Calculated properties

| Formula | Symmetry | Case | Theory | Remark | Result | measured |
|---|---|---|---|---|---|---|
| TiSi2C3 | #156 | - | PBEsol+DMFT | - | largest lasting moment of a d shell in the paramagnet 0.000 μB; largest instantaneous moment of a d shell 1.464 μB | - |
| RbMn4(PO4)3 | #58 | - | r²SCAN+U | - | electron mass (along a) 0.50 m_e; electron mass (along c) 0.52 m_e; electron mass (along b) 0.59 m_e | - |
| Tb2GeB2O8 | #60 | - | r2SCAN | - | quadrupole coupling size (B) 0.580 MHz; highest NQR line (B) 0.294 MHz | - |
| ZnGaF5 | #71 | - | PBEsol | - | volume 12.8 Å³/atom | - |
| Zr2Pt2GaBi | #122 | at 600 kelvin | r2SCAN | - | cubic forces at classical thermal displacements percent of harmonic 20; four phonon percent of heat carrying phonons scattering 6; tunnelling percent of conductivity 5 | - |
| AgInGeS4 | #82 | at 600 kelvin | r²SCAN+rVV10 | - | frequency below which heat is carried (50%) 26 cm-1; frequency below which heat is carried (90%) 76 cm-1 | - |
| HfPtPdCu | #119 | - | PET-OMAD-S (machine-learned potential) | - | formation energy -0.77 eV/atom | - |
| NaCl-type ThP(100)/hexagonal CdS(10-10) | - | - | r²SCAN+rVV10 | - | shortest distance across 2.81 Å; interface dipole -1.77 eV | - |
| SrScAgTe3 | #11 | - | HSE06 | - | formation energy -1.32 eV/atom | - |
| Na2Ba4W2O11 | #38 | - | r2SCAN | - | volume 15.7 Å³/atom | - |
| Ag8TeBr6 | #148 | - | r²SCAN+rVV10 | - | computed least direct gap 0.92 eV; computed band gap with spin-orbit coupling 0.61 eV | - |
| YAgPuS4 | #74 | - | r²SCAN+rVV10 shifted to the HSE06 gap | - | refractive index at long wavelengths 2.60; electronic permittivity 6.76; refractive index at 589 nm 3.27; birefringence at long wavelengths 0.178; birefringence at 589 nm 0.945; onset of direct absorption at 1 per μm 1.66 eV | - |
| Nb3Au | #123 | - | HSE06 | - | density of states within about 0.4 eV of the Fermi level 0.744 states/eV per atom | - |
| α-germanium selenide | #62 | at 600 kelvin | r²SCAN+rVV10 | - | median speed (heat carriers along the worst direction) 1.2 km/s; median lifetime (heat carriers along the worst direction) 11 ps | - |
| Ruddlesden-Popper strontium orthostannate | #139 | lithium replacing strontium, in the growth environment that most promotes this defect | r²SCAN with HSE06 band edges | - | formation energy with Fermi level in mid gap 1.08 eV | - |
| CsSiHTeSe | #8 | - | r²SCAN+rVV10 | - | mean electron effective mass 0.30 m_e | - |
| scheelite-type yttrium chromate(V) | - | - | r²SCAN+U | without LO-TO splitting | highest zone-center phonon frequency 832 cm-1 | YCrO4 (I41/amd): highest zone-centre phonon = 863.1 cm⁻¹ (powder, Raman) |
| BiSbO2Se | #65 | biaxially strained by -0.75% in the (001) plane | GW (G0W0@HSE06) | - | computed smallest direct gap 1.677 eV | - |
| Li2AgP2O7 | C2/c | - | r2SCAN | - | energy above hull 0.0 meV/atom; cohesive energy 4.83 eV/atom; density 3.14 g/cm³ | - |
| SbSe2 | #166 | - | r2SCAN | - | density of states within about 0.2 eV of the Fermi level 0.617 states/eV per atom | - |
| Re3Si4Te3 | #229 | - | HSEsol | without LO-TO splitting | highest zone-center phonon frequency 391 cm-1 | - |
| 2H-gallium(II) sulfide | - | oxygen replacing sulfur, in the growth environment that most promotes this defect | r²SCAN+rVV10 with HSE06 band edges | - | formation energy with Fermi level in mid gap 0.70 eV | - |
| Ta3Nb2Fe2 | I4/mmm | - | r2SCAN | - | volume 15.9 Å³/atom | - |
| YAlO3 | Pnma | - | r²SCAN shifted to the HSE06 gap | - | onset of direct absorption at 1 per μm 7.61 eV; computed onset above band gap 0.25 eV; onset of direct absorption at 10 per μm 7.95 eV; direct absorption at 589 nm 0.00 per μm; efficiency of an ideal solar cell 0.5 μm thick by direct absorption 0.0 % | - |